DFT results

| formula | symmetry | case | functional | result | experiment |
|---|---|---|---|---|---|
| SnNiPd | No. 189 | - | PBEsol+DMFT | Sommerfeld coefficient γ 2.664 mJ/(mol K²) | - |
| Sr2CdUO6 | P21/c | - | r2SCAN | heat capacity at constant volume (50 K) 50 J/(mol K); heat capacity at constant volume (100 K) 112 J/(mol K); heat capacity at constant volume (200 K) 181 J/(mol K); heat capacity at constant volume (298 K) 211 J/(mol K); heat capacity at constant volume (600 K) 238 J/(mol K); heat capacity at constant volume (1000 K) 245 J/(mol K) | - |
| Co2Mo | No. 63 | at 5 GPa | PBEsol+DMFT | Sommerfeld coefficient γ 10.035 mJ/(mol K²) | - |
| ordered Ga0.2Al0.8P | No. 119 | - | r2SCAN | frequency of the lowest Γ-point optical mode (negative values denote imaginary frequencies) 90.49 cm^-1; mean coefficient of linear thermal expansion at T = 300 K 3.190 ppm/K; Grüneisen γ(300 K) 0.513; heat capacity at constant pressure (300 K) 41.42 J/(mol K); third-law entropy at 298.15 K 43.84 J/(mol K) | - |
| La4N2Te3 | C2/m | - | r2SCAN+rVV10 | heat capacity at constant volume (50 K) 92.7 J/(mol K); heat capacity at constant volume (100 K) 150.3 J/(mol K); heat capacity at constant volume (200 K) 191.7 J/(mol K); heat capacity at constant volume (298 K) 207.0 J/(mol K); heat capacity at constant volume (600 K) 219.6 J/(mol K); heat capacity at constant volume (1000 K) 222.3 J/(mol K) | - |
| AlMoMn2 | No. 123 | - | r2SCAN | ΔE_hull 125 meV atom⁻¹; E_coh per atom 4.00 eV per atom; DOS at E_F 0.59 per eV per atom; bare linear specific-heat coefficient γ_b 5.60 mJ/(mol K²); mass per unit volume 6.63 g/cm^3 | - |
| WCr | Imma | (001) surface, 8.5 Å film | PBEsol+DMFT | Sommerfeld coefficient γ 6.440 mJ/(mol K²) | - |
| Au2Nb | No. 191 | - | PBEsol+DMFT | Sommerfeld coefficient γ 2.400 mJ/(mol K²) | - |
| Cd2Na3SbO6 | No. 12 | - | r2SCAN | heat capacity at constant volume (50 K) 42 J/(mol K); heat capacity at constant volume (100 K) 113 J/(mol K); heat capacity at constant volume (200 K) 205 J/(mol K); heat capacity at constant volume (298 K) 247 J/(mol K); heat capacity at constant volume (600 K) 284 J/(mol K); heat capacity at constant volume (1000 K) 294 J/(mol K) | - |
| In2ZnIr5B2 | No. 127 | - | r2SCAN | ΔE_hull 58 meV atom⁻¹; E_coh per atom 5.66 eV per atom; DOS at E_F 0.13 per eV per atom; bare linear specific-heat coefficient γ_b 3.1 mJ/(mol K²); mass per unit volume 15.71 g/cm^3; formation energy per atom including spin-orbit coupling -0.209 eV per atom | - |
| Mn9Ti2Sc | No. 166 | - | r2SCAN | E_coh per atom 3.56 eV per atom; DOS at E_F 0.50 per eV per atom; bare linear specific-heat coefficient γ_b 14.3 mJ/(mol K²); mass per unit volume 5.85 g/cm^3 | - |
| InAu2Sc3 | No. 164 | - | r2SCAN | ΔE_hull 2 meV atom⁻¹; E_coh per atom 4.32 eV per atom; DOS at E_F 0.64 per eV per atom; bare linear specific-heat coefficient γ_b 9.00 mJ/(mol K²); mass per unit volume 8.81 g/cm^3; formation energy per atom including spin-orbit coupling -0.794 eV per atom | - |
| TiSiO4 | No. 65 | - | PBEsol | frequency of the lowest Γ-point optical mode (negative values denote imaginary frequencies) 86.84 cm^-1; mean coefficient of linear thermal expansion at T = 300 K 5.795 ppm/K; Grüneisen γ(300 K) 1.437; heat capacity at constant pressure (300 K) 101.34 J/(mol K); third-law entropy at 298.15 K 76.08 J/(mol K) | - |
| Bi11Sr4 | No. 2 | - | r2SCAN+rVV10 | ΔE_hull 107 meV atom⁻¹; E_coh per atom 2.86 eV per atom; DOS at E_F 0.47 per eV per atom; bare linear specific-heat coefficient γ_b 16.5 mJ/(mol K²); mass per unit volume 8.74 g/cm^3; formation energy per atom including spin-orbit coupling -0.476 eV per atom | - |
| WB2 | No. 166 | - | PET-OMAD-S (machine-learned potential) | frequency of the lowest Γ-point optical mode (negative values denote imaginary frequencies) 388.4 cm^-1; mean coefficient of linear thermal expansion at T = 300 K 4.837 ppm/K; linear thermal expansion coefficient perpendicular to the c axis at 300 K 5.425 ppm/K; c-axis coefficient of thermal expansion (CTE) at 300 K 3.663 ppm/K; Grüneisen γ(300 K) 1.477; heat capacity at constant pressure (300 K) 49.29 J/(mol K) | WB2 (P63/mmc): linear thermal expansion coefficient 3.6 10⁻⁶/K (in the basal plane, 300 K, high-temperature X-ray powder diffraction), linear thermal expansion coefficient 4.2 10⁻⁶/K (along c, 300 K, high-temperature X-ray powder diffraction) |
| ZrPd9In2 | P4/mmm | - | r2SCAN | ΔE_hull 11 meV atom⁻¹; E_coh per atom 4.58 eV per atom; DOS at E_F 0.45 per eV per atom; bare linear specific-heat coefficient γ_b 12.6 mJ/(mol K²); mass per unit volume 11.06 g/cm^3 | - |